Calculated properties

r2SCAN+rVV10 run on CsTl2PBr6 (R3m, No. 160) finished: effective mass of conduction electrons within the a–b plane = 0.43 mₑ, me*[001] = 3.9 mₑ
r2SCAN run on AuRhSe4 (C2/m, No. 12) finished: absorptance averaged over the solar spectrum in the opaque limit = 45 %, daylight transmittance of a 10 nm film = 19 %, energy width ΔE of the hyperbolic window = 0.00 eV, ⟨ε2^inter⟩ (800–2500 nm) = 27
r2SCAN+rVV10 run on Gd5Sb3 (P63/mcm, No. 193) finished: unscreened plasma frequency = 2.07 eV, root mean square (RMS) electron velocity on the Fermi surface = 3.20 ×10⁵ m/s, product of electrical resistivity ρ and carrier mean free path λ = 42.9 ×10⁻¹⁶ Ω m², ħω_p,min = 1.59 eV, Drude plasma energy (maximum over directions) = 2.79 eV, electrical resistivity times electron mean free path (ρ·λ) for transport along the best axis = 26.8 ×10⁻¹⁶ Ω m²
PET-OMat-S (machine-learned potential) run on InAg4Sn (C2/m, No. 12) finished: lowest optical-branch frequency at the BZ center (negative for an imaginary mode) = 54.48 cm^-1
PET-OMAD-S+D3(BJ) (machine-learned potential) run on Sc2In2GaN5 (R3m, No. 160) finished: cell volume per atom = 11.1 Å³ per atom
PBEsol run on BaGaBi (P3m1, No. 156) (remark: doubtful: the gap is so narrow that the bands may be inverted) finished: effective mass of electrons = 0.32 mₑ
r2SCAN+SOC run on CuPo (F-43m, No. 216) finished: cell volume per atom = 28.1 Å³ per atom
r2SCAN+rVV10 run on In4Se3S (P63mc, No. 186), neutral missing S atom (V_S), at the S-rich extreme finished: E_f = 2.84 eV
r2SCAN run on Ba4Ca5 (I4/mmm, No. 139) finished: magnetic moment per atom = 0.00 μB/atom
r2SCAN with HSE06 band edges run on Pb4O(BO3)(PO4) (P21/c, No. 14), interstitial H (H_i), at the allowed chemical potentials that minimize its formation energy finished: formation energy (charge +1, Fermi level at VBM) = -1.35 eV, formation energy (charge -1, Fermi level at VBM) = 3.75 eV
optB88-vdW run on Lu2SnSe (R-3m), on the lattice of La2SnSe finished: calculated band gap = 0.00 eV
r2SCAN run on CaZn2AlSi (Imm2, No. 44) finished: ħω_p (intraband, unscreened) = 4.82 eV, lowest of the three principal unscreened plasma energies = 2.89 eV, lowest volume plasmon energy Ep = 13.74 eV, absorptance averaged over the solar spectrum in the opaque limit = 46 %, daylight transmittance of a 10 nm film = 20 %, energy width ΔE of the hyperbolic window = 0.49 eV
r2SCAN run on NaAgPuS3 (P21/m) finished: energy above the convex hull = 21 meV per atom, cohesion energy = 3.99 eV/atom, crystal density = 5.50 g cm⁻³, formation energy per atom including spin-orbit coupling = -1.327 eV/atom
r2SCAN run on Rh2TaGe (Cmcm) finished: average QTAIM charge of Rh = -0.78 e, average QTAIM charge of Ta = 1.55 e, average QTAIM charge of Ge = 0.02 e
r2SCAN run on WMoNiB2 (Imm2, No. 44) finished: real part of the dielectric function at 633 nm = 5.9, absorptive part ε2 of the complex permittivity for 633 nm light = 27
HSE06 run on InHgBi2P2 (Pm, No. 6) finished: lowest optical-branch frequency at the BZ center (negative for an imaginary mode) = 48.54 cm^-1
HSE06 run on K3SbO4 (P-43n, No. 218) finished: calculated band gap = 4.40 eV
DD-RSH-CAM run on CdBeTe2 (I-42d, No. 122), Al substitutional on Be (Al_Be) finished: (+/−) transition level above the valence band = 2.45 eV, (+/−) transition level below the conduction band = 0.56 eV
rev-vdW-DF2 run on YZnSn (P63/mmc, No. 194), Lu substitutional on Y (Lu_Y) (next to 6 Zn), 1/12 substitution finished: density of states within about 0.4 eV of the Fermi energy = 0.204 states/eV per atom
PBEsol run on dizirconium carbide (P-3m1, No. 164) finished: shear modulus = 55 GPa, Young's modulus of elasticity = 143 GPa
r2SCAN run on Nb5B2As (I4/mcm, No. 140) finished: Nb 4d orbital occupancy per atom = 4.2, niobium 4d band centre (filled states only, Fermi level at zero) = -2.66 eV, B 2p orbital occupancy per atom = 2.5, boron 2p band centre (filled states only, Fermi level at zero) = -3.48 eV, As 4s orbital occupancy per atom = 1.4, arsenic 4s band centre (filled states only, Fermi level at zero) = -12.73 eV
r2SCAN+rVV10 run on K4CeY3Se8 (R-3m, No. 166) finished: formation energy = -2.05 eV/atom
r2SCAN run on CaAl4(001) surface (I4/mmm, No. 139), terminated by a half-occupied layer of Ca, with Al beneath finished: shift of the outer Ca atoms toward the vacuum, relative to the slab midplane = -0.19 Å
r2SCAN+U run on MgNb4VO12 (P1, No. 1) finished: largest local spin moment inside an integration sphere = 2.02 Bohr magnetons
r2SCAN run on NiCu3 (Pmmm, No. 47) finished: electric field gradient Vzz at Ni = -0.32 ×10²¹ V/m², asymmetry parameter of the electric field gradient at Ni = 0.25, abs(CQ) for Ni = 1.26 MHz, highest Ni NQR frequency = 0.638 MHz
r2SCAN with HSE06 band edges run on B2CS (I-42d, No. 122), C self-interstitial (C_i) (remark: further charges may be stable) finished: zero-phonon energy for electron capture at a centre of charge +1 = 1.32 eV, Franck-Condon shift dFC for capture of an electron by a center of charge +1 = 0.32 eV, mean phonon energy ħω for electron capture at q = +1 = 104 meV, Huang–Rhys factor (lower bound) for electron capture in the +1 charge state = 3.1, classical CC-diagram barrier to nonradiative electron trapping by a defect of charge +1 = 0.78 eV, emission peak energy for radiative electron capture in charge state +1 = 1.00 eV
HSE06 run on MgZrO3 (R3c) finished: total (electronic + ionic) dielectric constant = 18.2
PBE0-1/3+SOC run on CsAuF6 (R-3m), +1% biaxial strain in the (0001) plane finished: cell volume per atom = 19.9 Å³ per atom
PET-OMat-S (machine-learned potential) run on V7Zn (I4/mmm, No. 139) finished: formation energy = 0.03 eV/atom
r2SCAN run on Ir4Mg4AlB (C2/m, No. 12) finished: cell volume per atom = 15.7 Å³ per atom
r2SCAN+rVV10 run on C11H10N4O3 (P-1, No. 2) finished: formation energy = -0.23 eV/atom
r2SCAN+D3(BJ)-ATM run on BaO2 (Immm) finished: cell volume per atom = 18.1 Å³ per atom; vs lab value: BaO2 (I4/mmm): volume = 16.52 Å³/atom (diffraction)